Simulation summary

Compound, Symmetry, Case, Theory, Room-temperature resistivity [uOhm cm], experimental value
Sc3NiCu2, P4/mmm, on the lattice of Sc3NiZn2, DFT-PBEsol, 24.7, -
Y₂Rh₃Sn₅, "Cmc2₁, #36", -, DFT-r2SCAN, 41.5, "resistivity 48 μΩ cm (polycrystal, 290 K, cast sample)"
SmAuAl, "Pnma, #62", -, DFT-r2SCAN, 58.0, -
ordered Ta₀.₇₅Nb₀.₂₅, "Fm-3m, #225", -, DFT-PBEsol, 13.5, -
CaCuAl, P4/nmm, -, DFT-PBEsol, 10.2, -
V2CAl, R-3m, -, DFT-r2SCAN, 45.5, "V2CAl (P63/mmc): resistivity 80 μΩ cm (polycrystal, 295 K, four-probe)"
divanadium carbide, "P-31m, #162", -, DFT-r2SCAN, 36.7, -
Mo₃B₂, "P4/mbm, #127", -, DFT-r2SCAN, 21.0, -
BaTi₂N₃, "Immm, #71", on the lattice of CaTi2N3, DFT-PBEsol, 22.8, -
TaIrGa, "P-62m, #189", -, DFT-r2SCAN, 66.0, -
VTa₂, "I4/mmm, #139", -, DFT-PBEsol, 22.7, -
Zr₂ZnAl, "P4/mmm, #123", -, DFT-PBEsol, 33.5, -
NiAs-type titanium arsenide, -, at 6 GPa, DFT-r2SCAN, 31.5, -
CaScPt₂, "P4/mmm, #123", -, DFT-r2SCAN, 7.2, -
Ti₃B₄C, "R-3m, #166", -, DFT-r2SCAN, 6.6, -
tungsten mononitride, "Cm, #8", -, DFT-r2SCAN, 26.0, -